Simulation summary

Q: What does r2SCAN+U give for Tl$_{2}$Cu$_{2}$NiF$_{6}$ (C2/m)?
A: The volume per atom is 15 Å^3/atom.

Q: What does DFT-r2SCAN give for CaSc$_{2}$Ga$_{4}$ (Immm)?
A: The volume per atom is 21 Å^3/atom.

Q: What does DFT-r2SCAN give for Ta$_{4}$Pd$_{2}$N (Fd$\bar{3}$m)?
A: The volume per atom is 15 Å^3/atom.

Task: estimate the PBE0 result for Ba2In2Se5 (Pbca).
Answer: volume per atom 32 Å^3/atom
In experiments on it, the volume is 30.57 Å³/atom (diffraction).

Task: estimate the DFT-r2SCAN result for Cr2SbO6 (P42/mnm).
Answer: volume per atom 10 Å^3/atom

Q: What does DFT-r2SCAN give for Mn$_{2}$Al (I4/mmm) (spin polarization neglected)?
A: The volume per atom is 11 Å^3/atom.

Task: estimate the DFT-r2SCAN result for Ba$_{2}$TiSnO$_{6}$ (Pmm2).
Answer: volume per atom 14 Å^3/atom

Task: estimate the DFT-PBEsol result for Ba$_{2}$Cu$_{2}$CoO$_{2}$Se$_{2}$ (I4/mmm).
Answer: volume per atom 18 Å^3/atom

Task: estimate the DFT-r2SCAN result for MgAg6Ga4 (P-6m2).
Answer: volume per atom 18 Å^3/atom

Task: estimate the DFT-PBEsol result for wurtzite BP (P63mc) (+0.8% uniaxial strain along [0001]).
Answer: volume per atom 12 Å^3/atom
Experimentally, unstrained BP (F-43m) has a volume of 11.68 Å³/atom (diffraction).

Task: estimate the DFT-PBEsol result for SbAlB$_{2}$P$_{4}$ (Pm).
Answer: volume per atom 16 Å^3/atom

Task: estimate the DFT-HSE06 result for K$_{2}$PbBr$_{4}$ (C2/m).
Answer: volume per atom 37 Å^3/atom

Task: estimate the r2SCAN+U result for CsCrPuO$_{6}$ (Imma).
Answer: volume per atom 15 Å^3/atom

Q: What does SOGGA give for K$_{2}$Li$_{2}$HfSe$_{4}$ (C2/m)?
A: The volume per atom is 23 Å^3/atom.

Task: estimate the DFT-r2SCAN result for NbVMo (Imma).
Answer: volume per atom 16 Å^3/atom

Q: What does DFT-r2SCAN give for FeAl (Imma)?
A: The volume per atom is 13 Å^3/atom.
Experimentally, FeAl (Pm-3m) has a volume of 12.32 Å³/atom (diffraction).

Q: What does r2SCAN-L give for ZrPtGe (F-43m) (-4.5% biaxial strain in the (001) plane)?
A: The volume per atom is 19 Å^3/atom.
Measurements on unstrained ZrPtGe (Pnma) find a volume of 16.91 Å³/atom (295 K, diffraction).

Task: estimate the DFT-r2SCAN result for Ni$_{2}$CuZn$_{6}$ (P$\bar{3}$m1).
Answer: volume per atom 12 Å^3/atom

Q: What does DFT-r2SCAN give for ordered YAl$_{0.25}$Ga$_{0.75}$O$_{3}$ (P$\bar{1}$)?
A: The volume per atom is 11 Å^3/atom.

Task: estimate the DFT-r2SCAN result for Na$_{4}$CdAs$_{2}$ (R$\bar{3}$m) (+2.4% (0001) biaxial strain).
Answer: volume per atom 29 Å^3/atom

Task: estimate the DFT-r2SCAN result for Ni$_{3}$Au$_{3}$Pd$_{2}$ (C222).
Answer: volume per atom 15 Å^3/atom

Q: What does r2SCAN+rVV10 give for Ti$_{2}$Te$_{3}$ (R$\bar{3}$)?
A: The volume per atom is 25 Å^3/atom.

Q: What does DFT-PBEsol give for ordered Hf$_{0.5}$Ti$_{1.5}$SiC$_{3}$ (P3m1)?
A: The volume per atom is 12 Å^3/atom.

Q: What does DFT-PBEsol give for LaCuAlSi$_{2}$ (I4mm)?
A: The volume per atom is 18 Å^3/atom.

Task: estimate the DFT-r2SCAN result for Y$_{2}$Co$_{4}$Ge$_{3}$P (P4mm).
Answer: volume per atom 15 Å^3/atom

Q: What does r2SCAN+rVV10 give for TiVSnC (P$\bar{3}$m1)?
A: The volume per atom is 14 Å^3/atom.

Task: estimate the DFT-r2SCAN result for Ba$_{2}$Ag$_{4}$InSn$_{3}$ (P$\bar{4}$m2).
Answer: volume per atom 27 Å^3/atom

Task: estimate the DFT-r2SCAN result for CrPdAl$_{2}$ (P4/mmm).
Answer: volume per atom 14 Å^3/atom

Q: What does DFT-r2SCAN give for Co5GaC2 (Immm) (+1% biaxial strain in the (001) plane) (remark: doubtful: it relaxed to a cell whose proportions differ from the given one's by over 8%)?
A: The volume per atom is 10 Å^3/atom.

Task: estimate the DFT-PBEsol result for Sr2Cu2PAs (P-6m2).
Answer: volume per atom 21 Å^3/atom

Q: What does DFT-r2SCAN give for NbSbO5 (C2/c)?
A: The volume per atom is 12 Å^3/atom.

Q: What does DFT-r2SCAN give for NbRu$_{5}$ (Cmmm)?
A: The volume per atom is 14 Å^3/atom.